DFT results

hexagonal Ga3AlN4 (P63mc) was studied in DFT-r2SCAN, where its density equals 5.45 g/cm³, its energy above competing phases equals 2 meV/atom and its cohesive energy equals 4.80 eV/atom. Within r²SCAN+rVV10, monoclinic Mg2HgO3 (C2/m) is found to have a density of 7.07 g/cm³, an energy above competing phases of 22 meV/atom and a cohesive energy of 4.30 eV/atom. Within r²SCAN+rVV10, monoclinic Pt3CTe (P21/c) is found to have a density of 13.43 g/cm³, an energy above competing phases of 96 meV/atom, a cohesive energy of 5.77 eV/atom and a states at Fermi level of 0.65 per eV per atom. Within r²SCAN+rVV10, β-AgVO3 (Cm) is found to have a density of 5.62 g/cm³, an energy above competing phases of -14 meV/atom and a cohesive energy of 5.21 eV/atom. Experimentally, AgVO3 (orthorhombic) has a density of 5200 kg/m³. Y3PdZn2 (P4/mmm) was studied in DFT-r2SCAN, where its density equals 6.293 g/cm³, its mean distance to the nearest neighbour equals 3.048 Å, its lattice constant a equals 3.546 Å, its lattice constant c equals 10.57 Å and its mean distance from the Pd site to its 8 nearest neighbours equals 3.037 Å. Co7Pd24Pb (Pm-3m) was studied in DFT-r2SCAN, where its density equals 11.31 g/cm³, its energy above competing phases equals 43 meV/atom, its cohesive energy equals 4.21 eV/atom and its states at Fermi level equals 1.09 per eV per atom. Within r²SCAN+rVV10, monoclinic Ba4Hf3O8(O2)2 (C2/m) is found to have a density of 7.48 g/cm³, an energy above competing phases of 72 meV/atom and a cohesive energy of 6.54 eV/atom. Within DFT-r2SCAN, half-Heusler MgNiBi is found to have a density of 8.14 g/cm³, an energy above competing phases of -22 meV/atom, a cohesive energy of 3.09 eV/atom and a states at Fermi level of 0.48 per eV per atom. Within DFT-r2SCAN, MgNbCuNi (F-43m) is found to have a density of 6.966 g/cm³, a mean distance to the nearest neighbour of 2.647 Å, a lattice constant a of 6.112 Å and a mean distance from the Cu site to its 8 nearest neighbours of 2.647 Å. rhombohedral CsTlPb(CO3)AtF (R3m) was studied in DFT-r2SCAN, where its density equals 5.90 g/cm³. hexagonal BaZnGe (P63/mmc) was studied in DFT-PBEsol, where its density equals 5.720 g/cm³, its mean distance to the nearest neighbour equals 2.848 Å, its lattice constant a equals 4.376 Å, its lattice constant c equals 9.640 Å and its mean distance from the Ba site to its 12 nearest neighbours equals 3.492 Å. Experiment gives it a = 4.47, c = 9.62 Å (XRD). hexagonal Ba3V2S7 (P63) was studied in r²SCAN+rVV10, where its density equals 3.86 g/cm³. FeB-type MnB was studied in DFT-PBEsol, where its density equals 6.639 g/cm³, its mean distance to the nearest neighbour equals 1.995 Å, its lattice constant a equals 4.608 Å, its lattice constant b equals 2.548 Å, its lattice constant c equals 5.602 Å and its mean distance from the B site to its 8 nearest neighbours equals 2.077 Å. Measurements on it find a density of 6.2 g/cm³ (288 K) and a = 5.539, b = 2.962, c = 4.127 Å (single crystal, 295 K, single-crystal X-ray diffraction, on the paper's own axes). amorphous Ta70C30 was studied in DFT-r2SCAN (remark: a learned potential made the glass), where its density equals 14.8 g/cm³. Within DFT-r2SCAN, In5Ga2SbN8 (P3m1) is found to have a density of 6.583 g/cm³, a mean distance to the nearest neighbour of 2.088 Å, a lattice constant a of 3.461 Å, a lattice constant c of 23.04 Å and a mean distance from the Sb site to its 4 nearest neighbours of 2.291 Å. orthorhombic Cr4VWS12 (Amm2) was studied in DFT-r2SCAN, where its density equals 4.18 g/cm³, its energy above competing phases equals 137 meV/atom, its cohesive energy equals 4.22 eV/atom and its states at Fermi level equals 0.18 per eV per atom. La2NiMnO6 (C2/m) was studied in r²SCAN+U, where its density equals 6.95 g/cm³. CaPaSb2 (I41/amd) was studied in DFT-r2SCAN, where its density equals 6.68 g/cm³, its cohesive energy equals 4.33 eV/atom and its states at Fermi level equals 0.20 per eV per atom. Within DFT-r2SCAN, Hg4Pd5 (I4/mmm) is found to have a density of 13.94 g/cm³, a mean distance to the nearest neighbour of 2.782 Å, a lattice constant a of 8.666 Å, a lattice constant c of 4.233 Å and a mean distance from Pd to its 12 nearest neighbours of 2.891 Å. monoclinic TiTa2O7 (P21/c) was studied in r²SCAN+rVV10, where its density equals 7.64 g/cm³, its energy above competing phases equals 9 meV/atom and its cohesive energy equals 7.35 eV/atom. Ni0.29Ti0.27Cu0.22P0.22 glass was studied in DFT-r2SCAN (remark: a learned potential made the glass), where its density equals 6.553 g/cm³ and its formation energy equals -0.518 eV/atom. amorphous Hf0.7Al0.16Si0.08Ba0.06Ox was studied in r²SCAN+rVV10 (remark: a learned potential made the glass), where its density equals 7.867 g/cm³, its Young's modulus equals 133.382 GPa, its mean coordination of the cations equals 6.085, its mean bond length equals 2.112 Å and its formation energy equals -3.581 eV/atom. Within DFT-r2SCAN, tetragonal Sr2RhN2 (I4/mmm) is found to have a density of 5.36 g/cm³. Within DFT-r2SCAN, orthorhombic Li2CdGeSe2Te2 (Fmm2) is found to have a density of 4.584 g/cm³, a mean distance to the nearest neighbour of 2.516 Å, a lattice constant a of 8.413 Å and a lattice constant b of 8.726 Å. Co0.61B0.31Si0.08 glass was studied in DFT-r2SCAN (remark: a learned potential made the glass), where its density equals 7.583 g/cm³, its mean coordination equals 11.51, its mean bond length equals 2.328 Å and its formation energy equals -0.069 eV/atom. Within r²SCAN+rVV10, monoclinic CrZrSe3F (P21/m) is found to have a density of 4.98 g/cm³, an energy above competing phases of 140 meV/atom and a cohesive energy of 4.77 eV/atom. Within r²SCAN+U, tetragonal RuWO4 (I41md) is found to have a density of 8.83 g/cm³ and an energy above competing phases of 80 meV/atom. Within DFT-r2SCAN, monoclinic Sm4EuNi3C (C2/m) is found to have a density of 7.64 g/cm³, an energy above competing phases of 33 meV/atom and a states at Fermi level of 0.75 per eV per atom. Within DFT-r2SCAN, rhombohedral Mg2Au4ZnGe (R-3m) (remark: elastically unstable) is found to have a density of 11.8 g/cm³. tetragonal NaAlS2 (P-4m2) was studied in r²SCAN+rVV10, where its density equals 2.10 g/cm³, its energy above competing phases equals 77 meV/atom and its cohesive energy equals 4.10 eV/atom. Within DFT-r2SCAN, cubic InTlH6 (Fm-3m) is found to have a density of 4.662 g/cm³, a mean distance to the nearest neighbour of 1.915 Å, a lattice constant a of 7.738 Å and a mean distance from the H site to its 2 nearest neighbours of 1.935 Å. Ni6Pt5Cu (Immm) was studied in DFT-r2SCAN, where its density equals 15 g/cm³.